[r2SCAN] CaVGe3 (P63/mmc), (11-20) surface, 6.1 Å film: calculated E_gap = 0.00 eV
[HSE06] BaPtAsO6 (P312): calculated E_gap = 0.94 eV
[BEEF-vdW] Cu6SiGe (Pmm2): calculated E_gap = 0.00 eV
[HSE06] Al(IO3)3 (aluminum iodate) (P6_3, No. 173): calculated E_gap = 4.94 eV
[r2SCAN] CuY3O (Pnma, No. 62): calculated E_gap = 0.00 eV
[r2SCAN+U] SrNiP2O7 (P21/c): calculated E_gap = 3.85 eV
[r2SCAN+D3(BJ)] Li4W3Ta3 (Amm2, No. 38): calculated E_gap = 0.00 eV
[r2SCAN+rVV10] Tb3PmNa4Te8 (R-3m, No. 166) (remark: 4f levels left out): calculated E_gap = 1.40 eV
[PBEsol] beta-AuTi3: calculated E_gap = 0.00 eV [measured: band gap 0 eV (A15, a metal, no gap)]
[r2SCAN] Co4FeCr3 (I4/mmm, No. 139), (001)-plane biaxial strain: +3% (remark: doubtful): calculated E_gap = 0.00 eV
[r2SCAN] Mo3Ti (Fm-3m, No. 225): calculated E_gap = 0.00 eV
[r2SCAN] Al5MoTi6 (Cmmm, No. 65): calculated E_gap = 0.00 eV
[HSE06] Ga2Mg2Te2S3 (P-3m1, No. 164): calculated E_gap = 2.05 eV
[HSE06] Zn2Be3Si5N10 (Pc): calculated E_gap = 5.37 eV
[HSE06] HfRb2Ge3O9 (P6_3/m, No. 176): calculated E_gap = 5.53 eV
[HSE06] rock-salt strontium telluride (Fm-3m, No. 225): calculated E_gap = 2.44 eV [measured: smallest direct gap 3.6 eV (optical spectroscopy)]